r2SCAN+rVV10 run on C24H12 [P21/c], at 2 GPa finished: atomic volume = 8.5 Å3/atom; vs expt.: C24H12 (P21/c) at ambient pressure: volume = 9.85 Å³/atom (diffraction)
hybrid DFT (HSE06) run on MgO (magnesium oxide), Ga(Mg)-Na(Mg) finished: binding energy for Ga(Mg)^{+1} + Na(Mg)^{-1} -> (Ga(Mg)–Na(Mg))^{0} (positive = bound) = 0.45 eV, binding energy for Ga(Mg)^{-1} + Na(Mg)^{-1} -> (Ga(Mg)–Na(Mg))^{-2} (positive = bound) = -0.29 eV
rVV10 run on C10F8 [P21/c, no. 14], uniaxial strain ε = +1.6% along [010] finished: longest C bond length in the first coordination shell = 1.446 Å, mean lateral strain ε_lat = -0.741 %
r2SCAN shifted to the HSE06 gap run on Sr4HfN4 (strontium hafnium nitride) [P-1, no. 2] finished: computed blueshift of the absorption onset from the bandgap = 0.74 eV, threshold energy for direct absorption of 10 per micrometer = 3.01 eV, absorption coefficient at 589 nm from direct transitions = 0.11 per μm, ideal solar cell efficiency η (thickness L = 0.5 μm, direct absorption) = 10.5 %
DFT (r2SCAN) run on KYb(SO4)2 [P-1] finished: ΔE to next VB (same spin) = 0.08 eV, absolute energy difference between the majority- and minority-spin VBMs = 0.03 eV
DFT (r2SCAN) run on Ti6Ga2O [Fm-3m] finished: rigidity modulus = 60 GPa, elastic modulus = 159 GPa
DFT (r2SCAN) run on Pa2Pu3ZrN6 [C2/m] finished: 6d orbital population per Pa atom (occupied states) = 2.0, Pa 6d-band center vs. E_F (occupied states) = -3.93 eV, 5f orbital population per Pa atom (occupied states) = 1.6, Pa 5f-band center vs. E_F (occupied states) = -2.38 eV, 6d orbital population per Pu atom (occupied states) = 1.7, Pu 6d-band center vs. E_F (occupied states) = -2.88 eV
DFT (r2SCAN) run on La3IrSi3 [C2/m] finished: N(E_F) = 0.60 per eV per atom
hybrid DFT (HSE06) run on TmWO4Br [P-1, no. 2] (remark: 4f levels left out) finished: computed minimum vertical gap between the valence and conduction bands = 3.93 eV, computed E_g (with SOC) = 3.60 eV, computed spin-orbit-corrected direct band-gap energy = 3.85 eV
DFT (r2SCAN) run on BiGa7Al24N32 (bismuth gallium aluminum nitride) [Cm, no. 8], (100) surface finished: surface energy σ = 1.85 J/m2
r2SCAN + SOC run on BaAu2S2 [I41/amd], holes finished: thermoelectric power (TEP) at 900 K with doping of 1e+18 per cubic centimetre = 721 μV/K, thermoelectric power (TEP) at 900 K with doping of 1e+19 per cubic centimetre = 523 μV/K, thermoelectric power (TEP) at 900 K with doping of 1e+20 per cubic centimetre = 325 μV/K, thermoelectric power (TEP) at 900 K with doping of 1e+21 per cubic centimetre = 139 μV/K
DFT (r2SCAN) run on clinoenstatite (MgSiO3) [P21/c, no. 14] finished: computed minimum vertical gap between the valence and conduction bands = 5.64 eV; vs expt.: MgSiO3 (enstatite, Pbca): band gap = 8.8 eV (300 K, normal-incidence specular reflectance)